formula  space group  case  functional  remark  result  observed
SrCa₂  P3̄m1, trigonal  -  r2SCAN  -  unscreened plasma energy of free electrons 3.52 eV; least unscreened plasma energy over polarisations 3.38 eV; lowest plasmon 4.09 eV; width of clear window above plasmon 0.00 eV; plasmonic quality −ε1/ε2 at 633 nm 2.1; sunlight absorbed by an opaque piece 27 %  -
PbTaF₇  P2₁/m, monoclinic  conduction electrons  r2SCAN+SOC  -  Seebeck coefficient at 900 K (doping 1e+18 per cm³) -751 μV/K; Seebeck coefficient at 900 K (doping 1e+19 per cm³) -553 μV/K; Seebeck coefficient at 900 K (doping 1e+20 per cm³) -355 μV/K; Seebeck coefficient at 900 K (doping 1e+21 per cm³) -162 μV/K  -
Sc2ON  C2/c  -  r2SCAN  -  states at the Fermi level per eV per atom of its element (Sc 3d) 0.44; states at the Fermi level per eV per atom of its element (O 2p) 0.047; states at the Fermi level per eV per atom of its element (N 2p) 0.046  -
Na₂CuRhO₄  P2/m, monoclinic  -  r2SCAN  -  elastic constant (C44) 87.3 GPa; elastic constant (C55) 69.2 GPa; elastic constant (C66) 58.5 GPa; elastic constant (C15) -4.5 GPa; elastic constant (C25) 1.2 GPa; elastic constant (C35) -18.4 GPa  -
Bi₅Ge₂O₁₂  C2/m, monoclinic  -  r2SCAN  -  hydrostatic bulk modulus 106 GPa  -
Pt₄TiSSe₉  P3m1, trigonal  -  PBEsol  doubtful: it includes the strain energy of another functional's geometry  formation energy -0.53 eV per atom  -
ordered MgGe₀.₅Si₀.₅N₂  Pmn2₁, orthorhombic  -  r2SCAN  -  calculated band gap 3.07 eV  -
samarium fluoride (SmF₃)  Pnma, orthorhombic  -  r2SCAN  -  highest phonon frequency 496 cm-1; mean phonon frequency 258 cm-1; Debye temperature of the mean phonon frequency 494 K; widest phonon gap 0 cm-1; zero point energy 47.9 meV/atom; isochoric specific heat at 298 K 0.417 J/(g K)  -
Mg₂MnBr₆  P3̄1m, trigonal  -  r2SCAN+rVV10  -  calculated band gap 3.21 eV  -
ordered ZnCuAs₀.₇₅P₀.₂₅  I4mm, tetragonal  -  PET-OMAD-S (machine-learned potential)  -  formation energy -0.04 eV per atom  -
Na₃Pu₂HfSe₆  C2/m, monoclinic  -  r2SCAN+rVV10  -  resistivity times mean free path along worst axis 390 ×10⁻¹⁶ Ω m²; spin polarisation of current 100 %  -
CePa₃Se₈  R3̄m, rhombohedral  -  r2SCAN+rVV10  -  electrons per atom (filled shells, Ce 5d) 1.7; electrons per atom (filled shells, Ce 4f) 1.3; band centre from the Fermi level (filled shells, Ce 4f) -0.39 eV; electrons per atom (filled shells, Pa 6d) 2.4; electrons per atom (filled shells, Pa 5f) 1.8; band centre from the Fermi level (filled shells, Pa 5f) -1.61 eV  -
SrZrSe3  Pnma  electrons  r2SCAN+SOC  The undoped crystal's own electrons and holes change the coefficient by 10 μV/K or more up to 10¹⁹ per cm³ at 600 K and up to 10¹⁹ at 900 K, and the second set's often at heavier doping and lower temperature too. Those values hang on the gap, and on giving electrons and holes the same relaxation time. r2SCAN usually makes a gap too narrow. HSE06 gives these bands a gap of 0.69 eV  highest power factor over relaxation time (300 K) 4.2 ×10¹⁰ W/(m K² s); highest power factor over relaxation time (600 K) 11 ×10¹⁰ W/(m K² s); highest power factor over relaxation time (900 K) 18 ×10¹⁰ W/(m K² s)  -
ordered PtS₀.₂₅Se₁.₂₅Te₀.₅  P1, triclinic  neutral interstitial Se (Seᵢ), 24-atom cell  r2SCAN  -  density of states within about 0.4 eV of the Fermi level 0.263 states/eV per atom  -
K₅Nb(CN)₈  I4̄, tetragonal  -  r2SCAN  -  refractive indices for light polarised (across c) 1.710; refractive indices for light polarised (along c) 1.669  -
BaPdRhO₆  P312, trigonal  -  r2SCAN+SOC  -  orbital moments (spins along c, Pd) 0.009 μB; orbital moments (spins along c, O) 0.008 μB; orbital moments (spins along [1 −1 0], Pd) 0.010 μB  -
SrGa2O4  P21/c  Li on Sr's site, site 4e at 0.46 0.74 0.15, in the growth that favours it most  r2SCAN with HSE06 band edges  -  formation energy with Fermi level at valence band top (charge +2) 1.44 eV; formation energy with Fermi level at valence band top (charge 0) 2.30 eV; formation energy with Fermi level at valence band top (charge -1) 4.00 eV  -
Sc₂IrCu  Fm3̄m, cubic  -  r2SCAN  -  formation energy -0.74 eV per atom  -
ordered Mg₀.₅Cd₀.₅Te  R3m, rhombohedral  -  r2SCAN  -  mean static permittivity 8.7; mean polar phonon 25 meV; mean phonon 16 meV  -
BaMg₄Sn₃  P4/mmm, tetragonal  -  r2SCAN  -  nearest neighbours (Sn–Sn) 2.88 Å; nearest neighbours (Mg–Sn) 2.91 Å; nearest neighbours (Ba–Sn) 3.75 Å  -
NbSe₂I₂  C2/m, monoclinic  -  r2SCAN+D4  -  shear modulus 12 GPa; Young's modulus 30 GPa  -
C₉H₁₀N₂O₅  P1̄, triclinic  -  r2SCAN+SOC  -  valence spin splitting 0.00 meV; valence spin splitting coefficient α 0.00 eV Å; conduction spin splitting 0.00 meV; conduction spin splitting coefficient α 0.00 eV Å  -
PtCoO₂ delafossite  -  -  PBEsol  -  phonon-limited resistivity at 300 K 3.8 μΩ cm  resistivity 1.8 μΩ cm (delafossite 3R, single crystal, in the basal plane, 295 K, electrical transport)
4H-silicon carbide  -  Si antisite on the C site (Si(C))  HSE06  -  transition level above valence band (+1/0) 0.30 eV; transition level below conduction band (+1/0) 2.84 eV  -